DFT results

compound	space group	system	method	remark	result	experiment
VFeRhPt	Pmmm, #47	+0.5% uniaxial deformation along [001]	r2SCAN	doubtful	min. optical phonon freq. at Γ (imag. as negative) 114.3 1/cm	-
In4AlPAs4	R3m	-	PBEsol	-	min. optical phonon freq. at Γ (imag. as negative) 32.80 1/cm	-
KSbS2	P-3m1, #164	-	r2SCAN	-	min. optical phonon freq. at Γ (imag. as negative) -31.11 1/cm; ⟨ε_∞⟩ 7.896; static refractive index n(0) averaged over directions 2.810	-
A15 Nb3Ir	-	under biaxial strain of +1% in the (001) plane	MACE-MPA-0 (machine-learned potential)	-	min. optical phonon freq. at Γ (imag. as negative) 68.86 1/cm	-
α-SnS	Pnma, #62	-	PET-OMat-S (machine-learned potential)	-	min. optical phonon freq. at Γ (imag. as negative) 29.68 1/cm; directionally averaged lattice thermal conductivity κ_L at 300 K 1.691 W/m·K; directionally averaged lattice thermal conductivity at 300 K without isotope scattering 1.717 W/m·K	thermal conductivity 2.42 W/(m K) (single crystal, 300 K, light flash and DSC)
Mg4IrCu	I422	-	PET-OMat-S (machine-learned potential)	-	min. optical phonon freq. at Γ (imag. as negative) 105.0 1/cm	-
Si3Ge7	R3m, #160	under biaxial strain of +2% in the (0001) plane, other dimensions fixed	PBEsol	-	min. optical phonon freq. at Γ (imag. as negative) 47.91 1/cm	-
SrMgAg5	I-4m2, #119	-1.5% uniaxial deformation along [001]	PET-OMAD-S (machine-learned potential)	-	min. optical phonon freq. at Γ (imag. as negative) 62.19 1/cm	-
Lu3Y2GaN6	P-6m2, #187	with the lattice vectors of Sc3Y2GaN6	PBEsol	-	min. optical phonon freq. at Γ (imag. as negative) 71.48 1/cm	-
Sc2GeO5	Cmc21, #36	-	rigid-ion Morse (force field)	-	min. optical phonon freq. at Γ (imag. as negative) 115.1 1/cm	-
TaZrCrMo3	R3m	-	HSE06	-	min. optical phonon freq. at Γ (imag. as negative) 135.7 1/cm	-
Hg3BiClI2	Pm, #6	-	r2SCAN	-	min. optical phonon freq. at Γ (imag. as negative) -30.26 1/cm	-
HfPtS3Te	P3m1, #156	-	optB88-vdW	-	min. optical phonon freq. at Γ (imag. as negative) 17.37 1/cm	-
Mg3Y2La	P4/mmm, #123	with the lattice vectors of Mg3Y2Sc	MACE-MPA-0 (machine-learned potential)	-	min. optical phonon freq. at Γ (imag. as negative) 79.30 1/cm	-
Au3SF2	Immm	+2.4% uniaxial strain along [100]	HSE06+D3(BJ)	-	min. optical phonon freq. at Γ (imag. as negative) -105.0 1/cm	-
Au2BrI	P-421m, #113	+0.5% uniaxial deformation along [110]	rVV10	-	min. optical phonon freq. at Γ (imag. as negative) 20.70 1/cm	-
ZrSc3Mo6Cr2	R3m, #160	-	MACE-MPA-0 (machine-learned potential)	-	min. optical phonon freq. at Γ (imag. as negative) 82.21 1/cm	-
BaVN3	Cmcm, #63	P = 8 GPa	PET-MAD-S 1.6 (machine-learned potential)	-	min. optical phonon freq. at Γ (imag. as negative) -118.0 1/cm	-
A15 Cr3Pt	Pm-3n	at 4.5 GPa	r2SCAN	-	min. optical phonon freq. at Γ (imag. as negative) 84.24 1/cm	-
B1 PbSe	-	strained +5.4% in shear between [001] and [110]	optB88-vdW	-	min. optical phonon freq. at Γ (imag. as negative) 25.61 1/cm	-
Rb2TeO3	P321, #150	under biaxial strain of +1.5% in the (0001) plane	PET-OMAD-S (machine-learned potential)	-	min. optical phonon freq. at Γ (imag. as negative) 49.62 1/cm	-
Nb4Mn	I4/m	+2% biaxial strain in the (001) plane	PET-MAD-S 1.6 (machine-learned potential)	-	min. optical phonon freq. at Γ (imag. as negative) 134.5 1/cm	-
PbO2	C2/m, #12	P = 12 GPa	r2SCAN	-	min. optical phonon freq. at Γ (imag. as negative) 36.00 1/cm	-
Al2S2Se	Imm2	-	PET-OMAD-S+D3(BJ) (machine-learned potential)	-	min. optical phonon freq. at Γ (imag. as negative) 98.29 1/cm; directionally averaged lattice thermal conductivity κ_L at 300 K 9.343 W/m·K; directionally averaged lattice thermal conductivity at 300 K without isotope scattering 9.626 W/m·K	-